* tausonite (SrTiO₃), +1.2% (111) biaxial strain: GGA-PBEsol frequency of the lowest Γ-point optical mode (negative values denote imaginary frequencies) -121.8 cm^-1, mean electronic dielectric constant ε∞ 6.343, directionally averaged long-wavelength refractive index 2.519, Δn (ne − no) -0.013 [expt.: unstrained SrTiO3 (cubic perovskite, Pm-3m): electronic permittivity = 5.1 (single crystal, ellipsometry), refractive index = 2.38 (at 633 nm, 298 K); unstrained SrTiO3 (phase not stated): size of the birefringence = 0.0024 (single crystal, fully 18O-substituted, approximate low-temperature maximum, under 1.40 kV/cm along [110], rotating analyzer)]
* Cs₅AuO₂Te [P4/mmm]: HSE06 hybrid DFT frequency of the lowest Γ-point optical mode (negative values denote imaginary frequencies) 32.91 cm^-1
* zinc phosphide ZnP₂ [Pna2₁]: GGA-PBEsol frequency of the lowest Γ-point optical mode (negative values denote imaginary frequencies) 83.91 cm^-1, mean electronic dielectric constant ε∞ 10.21, directionally averaged long-wavelength refractive index 3.196 [expt.: ZnP2 (P41212): refractive index = 3.28 (single crystal, at 632.8 nm, in the basal plane, 293 K)]
* GaAlBP₃ [P3m1], P = 16 GPa: r2SCAN meta-GGA frequency of the lowest Γ-point optical mode (negative values denote imaginary frequencies) 72.24 cm^-1, average κL at 300 K 45.12 W m-1 K-1, κL perpendicular to c at 300 K 53.45 W m-1 K-1, κL,c(300 K) 28.46 W m-1 K-1, Tr(κL)/3 at 300 K with zero isotopic mass variance 46.78 W m-1 K-1
* lithium indium telluride LiInTe₂ [P-3m1], under uniaxial strain of -0.75% in the [11-20] direction: PET-OMat-S (machine-learned potential) frequency of the lowest Γ-point optical mode (negative values denote imaginary frequencies) 74.16 cm^-1
* copper zinc tin sulfide Cu₂ZnSnS₄ [I-4], +1.2% (001) biaxial strain: r2SCAN meta-GGA frequency of the lowest Γ-point optical mode (negative values denote imaginary frequencies) 76.38 cm^-1, average κL at 300 K 8.363 W m-1 K-1, κL perpendicular to c at 300 K 8.384 W m-1 K-1, κL,c(300 K) 8.321 W m-1 K-1, Tr(κL)/3 at 300 K with zero isotopic mass variance 8.437 W m-1 K-1 [expt.: unstrained Cu2ZnSnS4 (I-4): thermal conductivity = 4.72 W/(m K) (300 K)]
* Mg2GaPN4 [Pmn21]: PET-OMat-S (machine-learned potential) frequency of the lowest Γ-point optical mode (negative values denote imaginary frequencies) 149.0 cm^-1
* O3-LiCoO₂, under uniaxial strain of +1.2% in the [1-100] direction: GGA-PBEsol frequency of the lowest Γ-point optical mode (negative values denote imaginary frequencies) 225.8 cm^-1, average κL at 300 K 25.72 W m-1 K-1, κL perpendicular to c at 300 K 35.26 W m-1 K-1, κL,c(300 K) 6.644 W m-1 K-1, Tr(κL)/3 at 300 K with zero isotopic mass variance 26.14 W m-1 K-1 [expt.: unstrained LiCoO2 (R-3m): thermal conductivity = 4 W/(m K) (polycrystal, 280 K, steady-state)]
* BN [P-6m2], -4.5% uniaxial strain along [1-100], other dimensions held: r2SCAN+rVV10 frequency of the lowest Γ-point optical mode (negative values denote imaginary frequencies) 44.47 cm^-1
* A15 V₃Ga [Pm-3n], +5.4% [110]/[001] shear strain: HSE06 hybrid DFT (remark: doubtful: the cells may differ in a second way, such as a distortion that only some of them made, so their differences needn't come from the stated change) frequency of the lowest Γ-point optical mode (negative values denote imaginary frequencies) -29.93 cm^-1
* rubidium zinc tin telluride Rb₂ZnSnTe₄ [I-42m], cell parameters taken from Rb₂ZnGeTe₄: GGA-PBEsol frequency of the lowest Γ-point optical mode (negative values denote imaginary frequencies) 41.19 cm^-1
* FeSi2 [Fm-3m]: MACE-MPA-0 (machine-learned potential) frequency of the lowest Γ-point optical mode (negative values denote imaginary frequencies) 264.4 cm^-1
* Cu2C [Fm-3m]: GGA-PBEsol frequency of the lowest Γ-point optical mode (negative values denote imaginary frequencies) 219.3 cm^-1
* Ti₄Ga₂CN [P-3m1]: GGA-PBEsol frequency of the lowest Γ-point optical mode (negative values denote imaginary frequencies) 95.67 cm^-1, phonon contribution to the basal-plane electrical resistivity at 300 K 24.57 μΩ·cm, phonon-limited electrical resistivity ρc at 300 K 45.82 μΩ·cm, λe-ph 0.509, electron mean free path at 300 K 8.752 nm
* Sb2SiO5 [Cmc21]: HSE06 hybrid DFT (remark: doubtful: it relaxed to a cell whose proportions differ from the given one's by over 8%) frequency of the lowest Γ-point optical mode (negative values denote imaginary frequencies) 47.05 cm^-1
* thallium gold iodide TlAuI₂ [C2/m]: B1WC frequency of the lowest Γ-point optical mode (negative values denote imaginary frequencies) 28.06 cm^-1
* InAl4P5 [R3m], at 3 GPa: HSE06 hybrid DFT frequency of the lowest Γ-point optical mode (negative values denote imaginary frequencies) 53.64 cm^-1
* Sr2Cu2MgO2Se2 [I4/mmm]: GGA-PBEsol frequency of the lowest Γ-point optical mode (negative values denote imaginary frequencies) 40.05 cm^-1
* lithium calcium silicide Li₂CaSi [F-43m]: PET-OMat-S (machine-learned potential) frequency of the lowest Γ-point optical mode (negative values denote imaginary frequencies) 159.1 cm^-1
* scandium zinc rhodium oxide ScZnRhO₄ [Imma]: r2SCAN+D3(BJ) frequency of the lowest Γ-point optical mode (negative values denote imaginary frequencies) 124.4 cm^-1
* LaCo₂SiAs [I4mm]: r2SCAN meta-GGA frequency of the lowest Γ-point optical mode (negative values denote imaginary frequencies) 135.9 cm^-1
* Ba2LaTaO6 [R-3], -1.2% biaxial strain in the (10-10) plane: GGA-PBEsol frequency of the lowest Γ-point optical mode (negative values denote imaginary frequencies) 59.91 cm^-1
* SnZr₂S₂Se₄ [C2]: rVV10 frequency of the lowest Γ-point optical mode (negative values denote imaginary frequencies) 34.38 cm^-1
* tin hafnium oxide SnHfO₄ [Pmmm]: HISS frequency of the lowest Γ-point optical mode (negative values denote imaginary frequencies) 68.44 cm^-1
* GeTe₃ [P4/mmm]: DFT-LDA frequency of the lowest Γ-point optical mode (negative values denote imaginary frequencies) -91.65 cm^-1
* intermetallic TiNi₂Pb [Fm-3m], cell parameters taken from TiNi₂Sn: MACE-MPA-0 (machine-learned potential) frequency of the lowest Γ-point optical mode (negative values denote imaginary frequencies) 116.9 cm^-1
* CsAgC2 [P4/mmm]: DFT-LDA frequency of the lowest Γ-point optical mode (negative values denote imaginary frequencies) 23.70 cm^-1
* SnPtS2Te2 [P2/m], -3.6% uniaxial strain along [100]: rVV10 (remark: doubtful: it relaxed to a cell whose proportions differ from the given one's by over 8%) frequency of the lowest Γ-point optical mode (negative values denote imaginary frequencies) 68.26 cm^-1
* intermetallic Pt₃Ag₂ [P-3m1]: r2SCAN meta-GGA frequency of the lowest Γ-point optical mode (negative values denote imaginary frequencies) 30.85 cm^-1
* Ba2SeH2 [P-3m1], at 8 GPa: GGA-PBEsol frequency of the lowest Γ-point optical mode (negative values denote imaginary frequencies) 83.34 cm^-1, mean electronic dielectric constant ε∞ 5.340, directionally averaged long-wavelength refractive index 2.311, Δn (ne − no) -0.013
* thallium bismuth selenide TlBiSe₂ [R3m]: HSE06 hybrid DFT frequency of the lowest Γ-point optical mode (negative values denote imaginary frequencies) 37.80 cm^-1
* Ag₂GaBO₄ [I-4], +0.75% (001) biaxial strain: MACE-MPA-0+D3(BJ) (machine-learned potential) frequency of the lowest Γ-point optical mode (negative values denote imaginary frequencies) 64.91 cm^-1